Within r2SCAN, orthorhombic NiGd in Cmcm is found to have a single-crystal elastic constant C44 of 32.2 GPa, a single-crystal elastic constant C55 of 23.7 GPa and a single-crystal elastic constant C66 of 23.4 GPa. Within HSE06, bromine interstitial migration in hexagonal BN (1- charge state) is found to have a (0 0 1) in-plane migration barrier of 0.20 eV. tetragonal Al3ZnRh4 in I4/mmm was studied in r2SCAN, where its Re ε_r at 633 nm wavelength equals 0.85 and its imaginary part of the dielectric function at 633 nm equals 18. Within r2SCAN, tetragonal Ni2TaMg in P4/mmm is found to have a density of states N(E) averaged over approximately E_F ± 0.2 eV of 0.492 states/eV per atom, a mean Fermi velocity ⟨v_F⟩ of 4.399 10⁵ m/s, a ħω_p (directional average) of 4.552 eV, a ħω_p,ab of 4.709 eV, an intraband plasma frequency ω_p (E ∥ c) of 4.221 eV and a (ρλ)_avg over directions of 12.45 10⁻¹⁶ Ω m². monoclinic CrAsSe4 in C2/m (parallel (FM) spin order) was studied in MVS, where its max. atomic spin moment m_s equals 2.914 μ_B. rocksalt PbTe in Fm-3m (uniaxial [111] strain of +2.4%) was studied in r2SCAN+rVV10, where its V/N equals 34.6 Å^3/atom. In experiments on unstrained PbTe (Fm-3m), the volume is 33.61 Å³/atom (298 K, diffraction). Within rVV10, monoclinic VTiS3Se in Cm is found to have a V/N of 19.5 Å^3/atom. Within AMSET (on r2SCAN's bands), rhombohedral AlAuS2 in R-3m is found to have a μ_n (photodiode) of 362.9 cm²/Vs and a hole mobility in the photodiode of 75.7 cm²/Vs. rhombohedral Np3YLi4S8 in R-3m was studied in r2SCAN, where its magnetisation μ_0M equals 0.41 T. Within r2SCAN+rVV10, monoclinic NbTl2Na3Se6 in C2/m is found to have a DOS(E_F) of 0.13 per eV per atom. Within HSE06+SOC, tetragonal In2GeTe4 in I-42m is found to have an intrinsic S at 300 K of -177 uV/K, an intrinsic S at 600 K of -98 uV/K and an intrinsic S at 900 K of -74 uV/K. orthorhombic InNaK2As2 in Ibam was studied in HSE06+SOC, where its intrinsic a-axis conductivity normalised by the relaxation time τ at 900 K equals 0.0016 ×10¹⁸ per Ω m s, its σ_b/τ (undoped, 900 K) equals 0.0014 ×10¹⁸ per Ω m s and its σ_c/τ (undoped, 900 K) equals 0.0017 ×10¹⁸ per Ω m s. Within r2SCAN+rVV10, triclinic NpHCl6 in P-1 is found to have a highest spin moment in any atom-centred sphere of 2.14 μ_B. Sc4RuCu2 in R-3m was studied in r2SCAN, where its resistivity × MFP, worst axis equals 15.1 ×10⁻¹⁶ Ω m². Ni6ZnGa in P4/mmm was studied in r2SCAN, where its Ni 3d PDOS per atom integrated over occupied states equals 8.9, its mean energy of the filled nickel 3d states measured from the Fermi level equals -1.90 eV, its Zn 3d PDOS per atom integrated over occupied states equals 10, its mean energy of the filled zinc 3d states measured from the Fermi level equals -7.21 eV, its Ga 4s PDOS per atom integrated over occupied states equals 1.3 and its mean energy of the filled gallium 4s states measured from the Fermi level equals -7.56 eV. Within HSE06, Ga2La4O9 cuspidine(011) surface (terminated by 2 O (out of 3 O), with O, O, 2 Ga, 2 La, O (out of 3 O) and O beneath, from the bulk band edges) is found to have a conduction band minimum below the vacuum level of 1.85 eV. Within HSE06, cubic perovskite CsYbCl3 in Pm-3m is found to have a lowest zone-center optical phonon frequency (negative if imaginary) of 34.28 cm-1. orthorhombic IrBi2CaO8 in Cmmm was studied in r2SCAN, where its V_zz(Ca) equals 4.90 ×10²¹ V/m², its Ca-site field-gradient asymmetry parameter equals 0.58, its modulus of the calcium nuclear quadrupole coupling e²Qq/h equals 4.83 MHz, its frequency of the uppermost Ca NQR line equals 0.999 MHz, its V_zz(Bi) equals 18.8 ×10²¹ V/m² and its Bi-site field-gradient asymmetry parameter equals 0.25. Within MACE-MPA-0 (machine-learned potential), Ba4TaNbO9 in P3c1 is found to have a shear modulus (VRH average) of 21.86 GPa, a VRH Young's modulus of 59.03 GPa, an elastic constant C11 of 138.8 GPa, an elastic constant C12 of 85.73 GPa, an elastic constant C13 of 26.58 GPa and an elastic constant C33 of 82.31 GPa. Within BLYP, CoNi5Si3 in Amm2 (remark: doubtful: it includes the strain energy of another functional's geometry) is found to have a ΔH_f of -0.27 eV/atom. Within r2SCAN, monoclinic Re2Ho5O12 in C2/m is found to have a single-crystal elastic constant C44 of 63.8 GPa, a single-crystal elastic constant C55 of 86.9 GPa, a single-crystal elastic constant C66 of 65.2 GPa, a single-crystal elastic constant C15 of 1.7 GPa, a single-crystal elastic constant C25 of 4.6 GPa and a single-crystal elastic constant C35 of -12.0 GPa. Within HSE06+BSE, cubic CoNaCs2C6N6 in Fm-3m (+2.4% equibiaxial strain in (001)) is found to have a lowest dipole-allowed exciton energy of 5.588 eV and a refractive index at λ = 589 nm from the Bethe–Salpeter equation of 1.617. A magnesium-on-indium substitution in orthorhombic HfInCuS4 in Imma was studied in HSE06, where its E(0/−) - E_VBM equals 0.02 eV and its E_CBM - E(0/−) equals 1.28 eV. monoclinic CrCuO4 in C2/c was studied in r2SCAN, where its incompressibility equals 16 GPa.